## ordered Zr<sub>0.6</sub>Ti<sub>0.4</sub> (C2/c)
DFT-r2SCAN results
unscreened plasma energy of free electrons: 2.49 eV
least unscreened plasma energy over polarisations: 2.35 eV
lowest plasmon: 9.49 eV
plasmonic quality −ε1/ε2 at 633 nm: 0.10
sunlight absorbed by an opaque piece: 37 %
daylight through a 10 nm film: 17 %

## Cr1 Ir5 (Cmmm)
r2SCAN + SOC results
orbital moments (spins along b, Cr): 0.077 μB
orbital moments (spins along c, Cr): 0.071 μB

## gadolinium zirconate (P2<sub>1</sub>/c)
DFT-r2SCAN results
formation energy: -3.7 eV/atom

## Be1 O3 Zn2 (Imm2), substitutional Tb impurity at the Zn site (TbZn), optimal growth conditions for forming the defect
r2SCAN with HSE06 band edges results
formation energy with Fermi level at valence band top (charge +1): -0.95 eV
formation energy with Fermi level at valence band top (charge 0): 2.56 eV

## C<sub>14</sub>H<sub>12</sub>Br<sub>2</sub>N<sub>2</sub>Pb (C2/c)
r2SCAN+rVV10 results
energy above hull: 142 meV/atom
cohesive energy: 5.02 eV/atom
density: 2.59 g/cm³
formation energy with spin-orbit coupling: -0.123 eV/atom

## tetragonal SrCuO<sub>2</sub>
DFT-HSE06 results
computed least direct gap: 2.74 eV
density: 5.75 g/cm³
energy above competing phases: 27 meV/atom
lab value: SrCuO2 (Cmcm): band gap 1.42 eV (single crystal, 300 K, polarized absorption), density 5.32 g/cm³ (single crystal, X-ray density)

## Si<sub>0.67</sub>B<sub>0.19</sub>Al<sub>0.08</sub>Ca<sub>0.06</sub>O<sub>0.64</sub>N<sub>0.78</sub> glass
r2SCAN+rVV10 results
remark: a learned potential made the glass
harmonic heat capacity (100 K): 0.211 J/(g K)
harmonic heat capacity (150 K): 0.366 J/(g K)
harmonic heat capacity (200 K): 0.506 J/(g K)
harmonic heat capacity (250 K): 0.627 J/(g K)
harmonic heat capacity (300 K): 0.730 J/(g K)
harmonic heat capacity (400 K): 0.888 J/(g K)

## ScGeSe3 (R-3)
HSE06+D3 results
computed band gap: 1.8 eV

## Bi1 Ca2 O6 V1 (Cmc2<sub>1</sub>), 300 K
DFT-r2SCAN results
median speed (heat carriers along the worst direction): 1.7 km/s
median lifetime (heat carriers along the worst direction): 4.4 ps

## Hf1 O4 Sr2 (Pbam)
DFT-HSE06 results
computed band gap: 5.0 eV

## C2 Mg1 Na2 O6 (R-3)
LAK results
elastic constant C33: 118 GPa
elastic constant C44: 28.3 GPa
elastic constant C66: 74.3 GPa

## Na2ZnSiS4 (Pc)
DFT-HSE06 results
computed least direct gap: 4.48 eV

## Si, Pd migration by the interstitial mechanism, diamond-cubic, charge 0
RPA+ on r2SCAN's orbitals results
migration barrier (in all three dimensions): 0.13 eV

## selenium monosulfide (P1)
r2SCAN+rVV10 results
gap slope with pressure: -195 meV/GPa
computed gap slope with log volume: 2.43 eV
computed least direct gap slope with log volume: 2.72 eV
hydrostatic bulk modulus: 12.5 GPa

## Au1 B1 Ge30 Ni26 Pt5 Sn1 (Pm)
DFT-r2SCAN results
magnetic moment: 0.0 μB/atom

## F1 Sb1 Sr1 Zn1 (P4/nmm), free holes
r2SCAN + SOC results
remark: The undoped crystal's own electrons and holes change the coefficient by 10 μV/K or more up to 10¹⁹ per cm³ at 300 K, up to 10²⁰ at 600 K and up to 10²⁰ at 900 K, and the second set's often at heavier doping and lower temperature too. Those values, of which some even have their sign reversed, hang on the gap, and on giving electrons and holes the same relaxation time. r2SCAN usually makes a gap too narrow. HSE06 gives these bands a gap of 0.35 eV
highest power factor over relaxation time (300 K): 13 ×10¹⁰ W/(m K² s)
highest power factor over relaxation time (600 K): 35 ×10¹⁰ W/(m K² s)
highest power factor over relaxation time (900 K): 56 ×10¹⁰ W/(m K² s)